DFT results

TiNiSb (P4/nmm)
functional: PBEsol
lowest zone-center optical phonon frequency (negative if imaginary): 59.92 cm⁻¹

Ni4Nb2O9 (0001) (P-3c1)
functional: r²SCAN+U
surface energy σ: 1.21 J m-2

BaZrGe2O7 (C2)
functional: r2SCAN
bulk modulus under hydrostatic loading: 102 GPa

WPbO4 (P213), same cell size and shape as WSnO4
functional: r²SCAN+rVV10
m_e*: 2.97 mₑ

K2Te2O5 (P21/c), at 300 K
functional: r2SCAN
lattice thermal conductivity along the a axis: 1.0 W/m·K
LTC along the b-axis: 0.94 W/m·K
κ_lat (c axis): 1.4 W/m·K

CsRbSnTeS2 (C2/m)
functional: r²SCAN+rVV10
net magnetic moment μ: 0.00 μB/atom

ilmenite-type ZnSiO3 (R-3)
functional: HSE06
net magnetic moment μ: 0.00 μB/atom

film of face-centered cubic Ag(100) on tetragonal AgAlS2(101)
functional: r²SCAN+rVV10 with HSE06 band edges
remark: this method failed a lab check: a barrier's change between two metals on one substrate
electron barrier height: 1.51 eV
hole barrier height: 1.68 eV

Cu3Si (Cmmm)
functional: r2SCAN
elastic stiffness constant C11: 285 GPa
elastic stiffness constant C12: 150 GPa
elastic stiffness constant C13: 83.0 GPa
elastic stiffness constant C22: 181 GPa
elastic stiffness constant C23: 155 GPa
elastic stiffness constant C33: 203 GPa

AuAlSe2 (I-42d)
functional: r2SCAN
average volume per atom: 24.2 Å³ per atom

MgZr3N (Pmmm)
functional: r2SCAN
distance between the nearest zirconium and nitrogen atoms: 2.21 Å
distance between the nearest magnesium and zirconium atoms: 3.25 Å

Im-3m V(100) on P63/mmc MgMoN2(10-12)
functional: r²SCAN+rVV10 with HSE06 band edges
remark: this method failed a lab check: a barrier's change between two metals on one substrate
electron barrier height: 1.12 eV
hole barrier height: 0.162 eV

MgV2O2(BO3) (Pbam)
functional: r²SCAN+U
elastic stiffness constant C11: 323 GPa
elastic stiffness constant C12: 128 GPa
elastic stiffness constant C13: 99.0 GPa
elastic stiffness constant C22: 377 GPa
elastic stiffness constant C23: 85.1 GPa
elastic stiffness constant C33: 285 GPa

LiCrHfSe4 (P2/m)
functional: r2SCAN
electron density-of-states effective mass: 1.8 mₑ
effective density of states at the conduction band edge at 300 K: 5.9e+19 per cm³
E(next same-spin CB) − E(lowest CB): 0.04 eV
m_h*: 0.50 mₑ
DOS effective mass m*_DOS (holes): 0.96 mₑ
valence-band effective DOS at 300 K: 2.4e+19 per cm³

orthorhombic PtSi(100) on orthorhombic ScAlN2(100) [wurtzite (11-20)]
functional: r²SCAN+rVV10
shortest nearest-neighbor distance across the interface: 1.74 Å
interface dipole Δ: 3.22 eV

BaNiN3 (C2/m)
functional: r2SCAN
electron effective mass along b: 3.1 mₑ
effective electron mass at 3° to the [101] direction: 8.2 mₑ
effective electron mass at 20° to the [10−1] direction: 14 mₑ

BaYCuTe3 (Cmcm), F replacing Te, Wyckoff site 8f, x = 0, y = 0.36, z = 0.56, optimal growth conditions for forming this defect
functional: r²SCAN+rVV10 with HSE06 band edges
E_f(q = +1, E_F = E_VBM): 1.25 eV
E_f(q = 0, E_F = E_VBM): 2.38 eV
E_f(q = -1, E_F = E_VBM): 4.26 eV

K4GeSe4 (Pnma)
functional: r2SCAN
ε_inf: 3.76

Ba3Y4O9 (R32)
functional: r2SCAN
remark: has imaginary modes
most imaginary phonon frequency: -16 cm⁻¹
max. phonon frequency: 664 cm⁻¹
maximum ω_LO(Γ): 664 cm⁻¹

Sr3CaRhO6 (11-20) (R-3c), top layer 2 Sr, then 2 O
functional: r2SCAN
vertical relaxation of surface strontium (negative towards the centre of the slab): -0.24 Å

CuMn2(PO4)3 (P-1)
functional: r²SCAN+U
net magnetic moment μ: 0.00 μB/atom

La6Ge2SiSe3 (C2/m)
functional: r²SCAN+rVV10
solar absorptance of an opaque sample: 64 %
daylight transmittance of a 10 nm film: 49 %
width of the photon-energy range with hyperbolic dispersion: 0.00 eV
average imaginary part of the interband relative permittivity (800–2500 nm): 14

SrSi7N10 (Pc)
functional: r2SCAN
elastic stiffness constant C44: 86.7 GPa
elastic stiffness constant C55: 111 GPa
elastic stiffness constant C66: 112 GPa
elastic stiffness constant C15: -16.1 GPa
elastic stiffness constant C25: -16.6 GPa
elastic stiffness constant C35: -14.9 GPa

Cs3Cd2F7 (I4/mmm)
functional: r2SCAN
in-plane (ab) electron effective mass: 0.47 mₑ
electron m* (∥ c): 0.59 mₑ

SnWO4 (Cmmm)
functional: r2SCAN
average Bader volume per Sn atom: 9.7 Å³
average Bader volume per W atom: 10.8 Å³
average Bader volume per O atom: 12.5 Å³

C20H14S2 (P21/c), external pressure of 3 GPa
functional: PET-OMat-S+D3(BJ) (machine-learned potential)
remark: doubtful: it relaxed to a cell whose proportions differ from the given one's by over 8%
average volume per atom: 8.5 Å³ per atom
lab value: C20H14S2 (P21/c) at ambient pressure: volume = 10.11 Å³/atom (93 K, diffraction)

monoclinic ZrO2, F interstitial defect
functional: HSE06
remark: the host may rearrange around F_i(0); F_i can rearrange into a lower defect
(0/-) acceptor level above the valence band: 1.30 eV
(0/-) acceptor level below the conduction band: 3.91 eV

Sr2Ni(SeO3)2Cl2 (P21/c)
functional: r²SCAN+U
pressure shift rate of the highest-frequency vibrational mode: 5.7 cm-1/GPa
Grüneisen constant of the highest-frequency vibration: 0.39
smallest Gruneisen parameter of phonon modes at 50 cm-1 and above: 0.36
B: 58 GPa

Ni2Rh3 (C2/m)
functional: r2SCAN
bulk resistivity times mean free path along the axis where the product is largest: 7.60 ×10⁻¹⁶ Ω m²
spin polarization P of the electric current: -48 %

ZrPd3 (I4/mmm), neutral Pd-on-Zr antisite, 32-atom cell
functional: r2SCAN
mean radial displacement of the defect's first coordination shell (positive outward): -0.009 Å
largest displacement of a host atom: 0.024 Å

Ca2IrSi (Amm2)
functional: r2SCAN
absorption cross section per particle volume (C_abs/V) for a small sphere immersed in water, 400 to 700 nm: 18 μm²/μm³
absorption cross section per particle volume (C_abs/V) for a small sphere immersed in water, 700 to 1350 nm: 5.5 μm²/μm³

A15 Nb3Au
functional: r2SCAN
NN Nb–Nb separation: 2.61 Å
distance between the nearest niobium and gold atoms: 2.92 Å